K3TmY2S6 (space group C2/m) by r2SCAN+rVV10 → average volume of potassium atoms by Bader partitioning 20.5 Å3, average volume of thulium atoms by Bader partitioning 14.5 Å3, average volume of yttrium atoms by Bader partitioning 14.5 Å3, average volume of sulfur atoms by Bader partitioning 32.9 Å3
BaSnNb2O8 (space group P-1) by BLYP → calculated width of the largest electronic gap close to EF 4.104 eV, calculated gap between the highest occupied and lowest unoccupied levels 4.104 eV
NiAs-type BaO (space group #194) by r2SCAN → crystal density 6.01 g/cm3, energy relative to the most stable decomposition products 121 meV/atom, cohesive energy per atom 5.07 eV/atom; vs lab value: BaO (Fm-3m): cohesive energy = 5.0837 eV per atom (0 K); BaO (rock salt, Fm-3m): density = 5.992 g/cm³ (298 K, X-ray density)
orthorhombic LaSiP (space group #63) by r2SCAN → shear elastic modulus 46.6 GPa, tensile modulus 115 GPa, Poisson's coefficient ν 0.24, crystal density 4.71 g/cm3, modulus of hydrostatic compression 72.7 GPa, elastic anisotropy index Aᵁ 0.30
tetragonal NbSiAs (space group #129) by r2SCAN → bulk modulus B0 160 GPa
rhombohedral Ba5Al9 (space group #166) by r2SCAN → nearest-neighbour Al–Al distance 2.70 Å, nearest-neighbour bond length d(Ba–Al) 3.47 Å
YMo2Ga4 (space group I4/mmm) by r2SCAN → PDOS(EF) of yttrium 4d orbitals per eV per atom of Y 0.40, PDOS(EF) of molybdenum 4d orbitals per eV per atom of Mo 1.03, PDOS(EF) of gallium 4s orbitals per eV per atom of Ga 0.025, PDOS(EF) of gallium 4p orbitals per eV per atom of Ga 0.11
zircon (ZrSiO4) by an optimally tuned hybrid with spin-orbit coupling → calculated band gap Eg 7.58 eV; vs lab value: band gap = 7.1 eV (estimate from synchrotron-excited luminescence spectra)
trigonal ordered In0.5Ga0.5Te (space group #156), atomically thin sheet, number of layers: 1 by HSE06+D3 → mean distance to the closest neighbouring atom 2.690 Å, thickness between the outermost atoms 5.270 Å, lattice parameter along the a axis 4.189 Å
trigonal SrPbWO6 (space group #149) by PBEsol → lowest ω_opt(Γ) (< 0 if imaginary) 16.50 cm⁻¹, mean electronic dielectric constant ε∞ 5.206, zero-frequency electronic refractive index (directional average) 2.282
monoclinic VMoAs4 (space group #8) by r2SCAN → nearest-neighbour As–As distance 2.44 Å, nearest-neighbour bond length d(V–As) 2.53 Å, nearest-neighbour bond length d(Mo–As) 2.58 Å
tetragonal Ti2CrCo (space group #123) by r2SCAN → maximum ρλ over the transport axes 9.55 ×10⁻¹⁶ Ω m², charge-current spin polarization Pj -16 %